First-principles data

At the r2SCAN + SOC level, holes in LaY₃O₆ in C2 (remark: The holes are so heavy that they may hop rather than move in bands, which the calculation assumes) shows a maximum power factor divided by relaxation time at room temperature of 5.8 ×10¹⁰ W/(m K² s), a maximum power factor divided by relaxation time at 600 K of 7.9 ×10¹⁰ W/(m K² s) and a maximum power factor divided by relaxation time at 900 K of 8.9 ×10¹⁰ W/(m K² s).

According to r2SCAN meta-GGA, Y₃RuB₇ in Cmcm (remark: metallic, and in good metals electrons carry most of the heat) has a K/μ of 1.17, a longitudinal sound velocity of 8.15 km/s, a transverse sound velocity of 5.15 km/s, a mean acoustic wave velocity of 5.67 km/s, a Θ_D of 742 K and an amorphous limit of the lattice thermal conductivity of 2.0 W m⁻¹ K⁻¹.

According to B3LYP, Cd₄HgZnTe₆ in P3m1 (uniaxial strain ε = +3% along [0001]) has a computed band gap of 1.25 eV.

According to r2SCAN + SOC, Ca₄Te₃Se in Cmmm has a spin-orbit split-off energy of 0.79 eV, a spin-splitting energy ΔE (VB) of 0.00 meV, a k-linear spin-splitting coefficient of the valence band of 0.00 eV Å, a spin splitting of the conduction band of 0.00 meV and a spin-splitting strength α in the conduction band of 0.00 eV Å.

At the HSE06 + SOC level, InP/In0.875Ga0.125As0.6875P0.3125 on InP(110) shows a CBM of In₀.₈₇₅Ga₀.₁₂₅As₀.₆₈₇₅P₀.₃₁₂₅ relative to InP of -0.269 eV, a VBM of InP relative to In₀.₈₇₅Ga₀.₁₂₅As₀.₆₈₇₅P₀.₃₁₂₅ of -0.423 eV, a computed band gap E_g of InP of 1.384 eV and a computed band gap E_g of In₀.₈₇₅Ga₀.₁₂₅As₀.₆₈₇₅P₀.₃₁₂₅ of 0.693 eV.

According to HSE06 hybrid DFT, Fe13Co2 in C2/m (remark: doubtful: it includes the strain energy of another functional's geometry) has a heat of formation of -0.09 eV/atom.

According to r2SCAN+rVV10, CdInAlSe₄ in I4̄ has a heat of formation of -0.83 eV/atom.

According to r2SCAN meta-GGA, Ag₂Zn₄Al₃ in P3m1 has an Im ε_inter at ħω = 3 eV of 5.8 and an Im ε_inter at ħω = 5 eV of 1.8.

According to HSE06 hybrid DFT, substitutional Sb on the As or P site at the In₀.₅Al₀.₅As/InP(001) heterointerface (1.43×10¹⁴ cm⁻²) has an interfacial segregation energy relative to bulk InP of -0.03 eV, an interfacial segregation energy relative to bulk In₀.₅Al₀.₅As of -0.05 eV, an energy of partitioning from InP into In₀.₅Al₀.₅As of 0.03 eV and a band offset shift (In₀.₅Al₀.₅As − InP) of -0.01 eV.

At the MS-PBEl level, Cu substituting for Ge in ZrGeO4 in I41/a (1 in 4) shows a net spin magnetisation per cell of 1 μ_B and a highest spin moment of any atom of 0.381 μ_B.

At the HSE06 hybrid DFT level, Ga₂Ge₂O₇ in C2/c shows a computed band gap of 4.79 eV.

At the r2SCAN + SOC level, holes in CdBe4Te5 in I-4m2 shows a maximum power factor divided by relaxation time at room temperature of 5.4 ×10¹⁰ W/(m K² s), a maximum power factor divided by relaxation time at 600 K of 15 ×10¹⁰ W/(m K² s) and a maximum power factor divided by relaxation time at 900 K of 28 ×10¹⁰ W/(m K² s).

At the r2SCAN meta-GGA level, Cr₂IrAl₂B₂ in Cmmm shows a C11 of 510 GPa, a C12 of 134 GPa, a C13 of 120 GPa, a C22 of 452 GPa, a C23 of 133 GPa and a C33 of 474 GPa.

According to r2SCAN meta-GGA, Cr₅Sb₄ in I4/m has a computed E_g (with SOC) of 0.00 eV.

According to DFT (PBEsol), C15 TaV₂ (ε_biax = -1.6% in the (111) plane) has a volume per atom of 14.5 A^3/atom. When unstrained TaV2 (Fd-3m) is measured, the volume is 15.29 Å³/atom (diffraction).

At the DD-RSH-CAM level, antisite Ge on the Se sublattice (GeSe) in Mg₂GeSe₄ in Pnma (8d site (0.17, 0.52, 0.25)) (remark: further charges may be stable) shows a (+4/+3) defect level above the top of the valence band of 0.33 eV, a (+4/+3) defect level below the bottom of the conduction band of 2.60 eV, a (+3/+2) defect level above the top of the valence band of 0.50 eV, a (+3/+2) defect level below the bottom of the conduction band of 2.43 eV, a (+2/0) defect level above the top of the valence band of 1.48 eV and a (+2/0) defect level below the bottom of the conduction band of 1.45 eV.

At the r2SCAN shifted to the HSE06 gap level, β-ytterbium orthoborate shows an E_onset (direct absorption, α = 1/μm) of 4.63 eV, a computed onset energy in excess of the band gap E_g of 0.09 eV, an E_onset (direct absorption, α = 10/μm) of 4.74 eV, an α_dir(589 nm) of 0.00 per μm and a photovoltaic efficiency limit of a 0.5 μm film from direct optical transitions of 0.0 %.

According to MACE-MPA-0 (machine-learned potential), InGaBi₂ in Ama2 has a G_VRH of 12.23 GPa, a Young's modulus (Voigt–Reuss–Hill average) of 32.74 GPa, a largest normal-mode wavenumber at the simulation cell's Brillouin-zone center of 164.9 cm^-1, a relative energy vs. I4̄2d ordering of 4.207 meV per atom, a ν (Hill average) of 0.338 and a speed of sound (longitudinal, polycrystalline) of 2.674 km/s.

According to r2SCAN+rVV10, P63/mmc MoTe2(0001) on P-3m1 HfS2(0001) has a W_sep of 0.34 J m⁻², a shortest distance across the interface of 3.78 Å and an interfacial dipole shift of -0.49 eV.

At the r2SCAN meta-GGA level, Mg₂Ni₅AlB₂ in P4/mbm shows a ħω_p of 4.24 eV, a root-mean-square Fermi velocity of 3.85 ×10⁵ m/s, a product of electrical resistivity ρ and carrier mean free path λ of 12.0 ×10⁻¹⁶ Ω m², a minimum plasma energy ħω_p of 3.05 eV, a maximum Drude plasma frequency of 5.95 eV and a ρλ along the most favorable axis of 6.92 ×10⁻¹⁶ Ω m².

At the r2SCAN meta-GGA level, Ho₃Pd₄Ge₄ in Immm (remark: metallic, and in good metals electrons carry most of the heat) shows an electronic contribution to the thermal conductivity at room temperature (Wiedemann–Franz law) of 9.9 W m⁻¹ K⁻¹, a K/μ of 1.92, a longitudinal sound velocity of 4.62 km/s, a transverse sound velocity of 2.56 km/s, a mean acoustic wave velocity of 2.85 km/s, a Θ_D of 322 K and an amorphous limit of the lattice thermal conductivity of 0.78 W m⁻¹ K⁻¹.

According to r2SCAN + SOC, TaS₄ in C2/c (remark: The undoped crystal's own electrons and holes change the coefficient by 10 μV/K or more up to 10¹⁸ per cm³ at 600 K and up to 10¹⁹ at 900 K, and the second set's often at heavier doping and lower temperature too. Those values hang on the gap, and on giving electrons and holes the same relaxation time. r2SCAN usually makes a gap too narrow. HSE06 gives these bands a gap of 1.29 eV) has an intrinsic S at 600 K of -14 μV K⁻¹ and an intrinsic S at 900 K of 3 μV K⁻¹.

At the r2SCAN meta-GGA level, LiBiS₂ in R3̄m shows an ε_s of 184.5.

According to HSE06 hybrid DFT, USe₂Br₂ in P1̄ has a computed band gap of 2.27 eV.